When TiAu₂Al [Fm3̄m] is calculated with GGA-PBEsol, the softest optical mode frequency at q = 0 (negative if unstable) is 82.22 cm⁻¹, the directionally averaged linear coefficient of thermal expansion (CTE) at 300 K is 13.60 ppm/°C, the average Grüneisen parameter at 300 K is 2.592, the isobaric heat capacity Cp at T = 300 K is 99.60 J/(mol K) and the S at 298.15 K is 174.36 J/(mol K). We ran PET-OMAD-S (machine-learned potential) on Al₃Pt [Pm3̄n] and found that its softest optical mode frequency at q = 0 (negative if unstable) is 96.10 cm⁻¹, its directionally averaged linear coefficient of thermal expansion (CTE) at 300 K is 19.25 ppm/°C, its average Grüneisen parameter at 300 K is 2.890, its isobaric heat capacity Cp at T = 300 K is 95.48 J/(mol K) and its S at 298.15 K is 133.12 J/(mol K). When M'-YTaO4 [P2/c] is calculated with GGA-PBEsol, the softest optical mode frequency at q = 0 (negative if unstable) is 119.7 cm⁻¹, the directionally averaged linear coefficient of thermal expansion (CTE) at 300 K is 7.639 ppm/°C, the average Grüneisen parameter at 300 K is 1.329, the isobaric heat capacity Cp at T = 300 K is 114.96 J/(mol K) and the S at 298.15 K is 114.12 J/(mol K). Experimentally, YTaO4 (P2/c) has a standard entropy of 115.6 J/(mol K) (M' monoclinic, powder, 298 K, cryogenic heat capacity measurements). Experimentally, YTaO4 (C2/c) has a linear thermal expansion coefficient of 10 10⁻⁶/K (polycrystal, 298 to 1673 K, push-rod dilatometry). When tantalum phosphide (TaP) [I4₁md] (at 4 GPa) is calculated with PET-OMAD-S (machine-learned potential), the softest optical mode frequency at q = 0 (negative if unstable) is 138.7 cm⁻¹, the directionally averaged linear coefficient of thermal expansion (CTE) at 300 K is 5.632 ppm/°C, the average Grüneisen parameter at 300 K is 1.555, the isobaric heat capacity Cp at T = 300 K is 43.32 J/(mol K) and the S at 298.15 K is 48.88 J/(mol K). When WC-type zirconium monosulfide (ZrS) is calculated with GGA-PBEsol, the softest optical mode frequency at q = 0 (negative if unstable) is 318.9 cm⁻¹, the directionally averaged linear coefficient of thermal expansion (CTE) at 300 K is 6.702 ppm/°C, the average Grüneisen parameter at 300 K is 1.445, the isobaric heat capacity Cp at T = 300 K is 44.54 J/(mol K) and the S at 298.15 K is 46.68 J/(mol K). When NiCuAl2 [R3m] is calculated with PET-OMAD-S (machine-learned potential), the softest optical mode frequency at q = 0 (negative if unstable) is 72.21 cm⁻¹, the directionally averaged linear coefficient of thermal expansion (CTE) at 300 K is 17.98 ppm/°C, the average Grüneisen parameter at 300 K is 2.193, the isobaric heat capacity Cp at T = 300 K is 94.16 J/(mol K) and the S at 298.15 K is 114.52 J/(mol K). We ran GGA-PBEsol on rhombohedral germanium telluride (GeTe) and found that its softest optical mode frequency at q = 0 (negative if unstable) is 70.13 cm⁻¹, its directionally averaged linear coefficient of thermal expansion (CTE) at 300 K is 13.24 ppm/°C, its α⊥c(300 K) is 16.98 ppm/°C, its average Grüneisen parameter at 300 K is 1.107, its isobaric heat capacity Cp at T = 300 K is 49.42 J/(mol K) and its S at 298.15 K is 89.04 J/(mol K). As measured, it has a linear thermal expansion coefficient of 23 10⁻⁶/K (298 K), a heat capacity of 52 J/(mol K) and a standard entropy of 88.9 J/(mol K) (trigonal, 298 K). When ordered In₀.₅Al₀.₅N [P3m1] is calculated with GGA-PBEsol, the softest optical mode frequency at q = 0 (negative if unstable) is 142.6 cm⁻¹, the directionally averaged linear coefficient of thermal expansion (CTE) at 300 K is 3.667 ppm/°C, the α⊥c(300 K) is 4.333 ppm/°C, the αc at 300 K is 2.337 ppm/°C, the average Grüneisen parameter at 300 K is 0.774 and the isobaric heat capacity Cp at T = 300 K is 35.72 J/(mol K). We ran PET-OMAD-S (machine-learned potential) on AuCu3-type ScIn3 [Pm-3m] and found that its softest optical mode frequency at q = 0 (negative if unstable) is 89.85 cm⁻¹, its directionally averaged linear coefficient of thermal expansion (CTE) at 300 K is 15.30 ppm/°C, its average Grüneisen parameter at 300 K is 1.578, its isobaric heat capacity Cp at T = 300 K is 99.08 J/(mol K) and its S at 298.15 K is 167.32 J/(mol K). We ran PET-OMAD-S (machine-learned potential) on SrZn₂As₂ [P3̄m1] and found that its softest optical mode frequency at q = 0 (negative if unstable) is 69.08 cm⁻¹, its directionally averaged linear coefficient of thermal expansion (CTE) at 300 K is 15.83 ppm/°C, its α⊥c(300 K) is 14.54 ppm/°C, its αc at 300 K is 18.42 ppm/°C, its average Grüneisen parameter at 300 K is 1.499 and its isobaric heat capacity Cp at T = 300 K is 122.35 J/(mol K). When ordered Mg₀.₅Zn₀.₅Te [P3m1] is calculated with PET-OMAD-S (machine-learned potential), the softest optical mode frequency at q = 0 (negative if unstable) is 36.76 cm⁻¹, the directionally averaged linear coefficient of thermal expansion (CTE) at 300 K is 4.169 ppm/°C, the α⊥c(300 K) is 14.06 ppm/°C, the αc at 300 K is -15.61 ppm/°C, the average Grüneisen parameter at 300 K is 0.396 and the isobaric heat capacity Cp at T = 300 K is 47.56 J/(mol K). We ran PET-OMAD-S (machine-learned potential) on thallium bismuth sulfide (TlBiS2) [R3̄m] and found that its softest optical mode frequency at q = 0 (negative if unstable) is 42.18 cm⁻¹, its directionally averaged linear coefficient of thermal expansion (CTE) at 300 K is 24.33 ppm/°C, its average Grüneisen parameter at 300 K is 2.030, its isobaric heat capacity Cp at T = 300 K is 100.72 J/(mol K) and its S at 298.15 K is 181.40 J/(mol K). When matlockite-type BaFCl [P4/nmm] is calculated with PET-OMAD-S (machine-learned potential), the softest optical mode frequency at q = 0 (negative if unstable) is 77.36 cm⁻¹, the directionally averaged linear coefficient of thermal expansion (CTE) at 300 K is 23.08 ppm/°C, the α⊥c(300 K) is 25.32 ppm/°C, the αc at 300 K is 18.59 ppm/°C, the average Grüneisen parameter at 300 K is 1.783 and the isobaric heat capacity Cp at T = 300 K is 73.77 J/(mol K). We ran GGA-PBEsol on cubic magnesium stannide (Mg2Sn) and found that its softest optical mode frequency at q = 0 (negative if unstable) is 190.6 cm⁻¹, its directionally averaged linear coefficient of thermal expansion (CTE) at 300 K is 16.11 ppm/°C, its average Grüneisen parameter at 300 K is 1.383, its isobaric heat capacity Cp at T = 300 K is 72.36 J/(mol K) and its S at 298.15 K is 103.11 J/(mol K). Measurements on Mg2Sn (Fm-3m) find a linear thermal expansion coefficient of 15 10⁻⁶/K (293 K), a Grüneisen parameter of 1.27 (high-temperature value, thermal expansion), a heat capacity of 72.5 J/(mol K) (300 K) and a standard entropy of 101.5 J/(mol K) (298 K). We ran PET-OMAD-S (machine-learned potential) on MoNiAl₂ [Fm3̄m] and found that its softest optical mode frequency at q = 0 (negative if unstable) is 177.2 cm⁻¹, its directionally averaged linear coefficient of thermal expansion (CTE) at 300 K is 11.57 ppm/°C, its average Grüneisen parameter at 300 K is 1.995, its isobaric heat capacity Cp at T = 300 K is 91.56 J/(mol K) and its S at 298.15 K is 112.36 J/(mol K). When scheelite-type strontium tungstate (SrWO4) is calculated with GGA-PBEsol, the softest optical mode frequency at q = 0 (negative if unstable) is 67.58 cm⁻¹, the directionally averaged linear coefficient of thermal expansion (CTE) at 300 K is 11.74 ppm/°C, the average Grüneisen parameter at 300 K is 1.136, the isobaric heat capacity Cp at T = 300 K is 116.58 J/(mol K) and the S at 298.15 K is 141.78 J/(mol K). Experiment gives it a linear thermal expansion coefficient of 5.86 10⁻⁶/K (in the basal plane, 303 K, quoted from Deshpande and Suryanarayana), a heat capacity of 125.5 J/(mol K) (298 K) and a standard entropy of 138 J/(mol K) (tetragonal, 298 K). When ordered Sc₀.₅Al₀.₅N [R3̄m] is calculated with PET-OMAD-S (machine-learned potential), the softest optical mode frequency at q = 0 (negative if unstable) is 211.9 cm⁻¹, the directionally averaged linear coefficient of thermal expansion (CTE) at 300 K is 7.656 ppm/°C, the α⊥c(300 K) is 7.827 ppm/°C, the αc at 300 K is 7.315 ppm/°C, the average Grüneisen parameter at 300 K is 1.691 and the isobaric heat capacity Cp at T = 300 K is 36.34 J/(mol K). We ran PET-OMAD-S (machine-learned potential) on tetragonal PdO [P42/mmc] (at 15 GPa) and found that its softest optical mode frequency at q = 0 (negative if unstable) is 165.3 cm⁻¹, its directionally averaged linear coefficient of thermal expansion (CTE) at 300 K is 4.463 ppm/°C, its α⊥c(300 K) is 7.411 ppm/°C, its αc at 300 K is -1.433 ppm/°C, its average Grüneisen parameter at 300 K is 1.024 and its isobaric heat capacity Cp at T = 300 K is 37.08 J/(mol K). Measurements on PdO (P42/mmc) at ambient pressure find a heat capacity of 31.41 J/(mol K) (298 K). Measurements on PdO (tetragonal, P42/mmc) at ambient pressure find a linear thermal expansion coefficient of 6.7 10⁻⁶/K (along a, 293 to 1023 K) and a linear thermal expansion coefficient of 7.7 10⁻⁶/K (along c, 293 to 1023 K). We ran GGA-PBEsol on NiAs-type nickel(II) telluride (NiTe) and found that its softest optical mode frequency at q = 0 (negative if unstable) is 100.8 cm⁻¹, its directionally averaged linear coefficient of thermal expansion (CTE) at 300 K is 13.96 ppm/°C, its α⊥c(300 K) is 12.81 ppm/°C, its αc at 300 K is 16.26 ppm/°C, its average Grüneisen parameter at 300 K is 2.166 and its isobaric heat capacity Cp at T = 300 K is 50.36 J/(mol K). Experimentally, NiTe (P63/mmc) has a linear thermal expansion coefficient of 15 10⁻⁶/K (300 K) and a heat capacity of 12.554 cal/(mol K) (298 K). When ordered AlP₀.₅As₀.₅ [R3m] is calculated with PET-OMAD-S (machine-learned potential), the softest optical mode frequency at q = 0 (negative if unstable) is 56.63 cm⁻¹, the directionally averaged linear coefficient of thermal expansion (CTE) at 300 K is 3.969 ppm/°C, the average Grüneisen parameter at 300 K is 0.543, the isobaric heat capacity Cp at T = 300 K is 43.04 J/(mol K) and the S at 298.15 K is 49.34 J/(mol K). When L21 ScAu₂In is calculated with GGA-PBEsol, the softest optical mode frequency at q = 0 (negative if unstable) is 72.80 cm⁻¹, the directionally averaged linear coefficient of thermal expansion (CTE) at 300 K is 14.97 ppm/°C, the average Grüneisen parameter at 300 K is 2.484, the isobaric heat capacity Cp at T = 300 K is 101.36 J/(mol K) and the S at 298.15 K is 186.56 J/(mol K). We ran GGA-PBEsol on Li2PtGa [F-43m] and found that its softest optical mode frequency at q = 0 (negative if unstable) is 154.8 cm⁻¹, its directionally averaged linear coefficient of thermal expansion (CTE) at 300 K is 15.61 ppm/°C, its average Grüneisen parameter at 300 K is 1.600, its isobaric heat capacity Cp at T = 300 K is 89.76 J/(mol K) and its S at 298.15 K is 113.60 J/(mol K). When half-Heusler titanium cobalt antimonide (TiCoSb) is calculated with PET-OMAD-S (machine-learned potential), the softest optical mode frequency at q = 0 (negative if unstable) is 231.7 cm⁻¹, the directionally averaged linear coefficient of thermal expansion (CTE) at 300 K is 8.704 ppm/°C, the average Grüneisen parameter at 300 K is 1.655, the isobaric heat capacity Cp at T = 300 K is 69.69 J/(mol K) and the S at 298.15 K is 85.41 J/(mol K). We ran GGA-PBEsol on Hf₂TiN₃ [I4/mmm] and found that its softest optical mode frequency at q = 0 (negative if unstable) is 125.2 cm⁻¹, its directionally averaged linear coefficient of thermal expansion (CTE) at 300 K is 5.964 ppm/°C, its average Grüneisen parameter at 300 K is 1.700, its isobaric heat capacity Cp at T = 300 K is 117.90 J/(mol K) and its S at 298.15 K is 120.96 J/(mol K).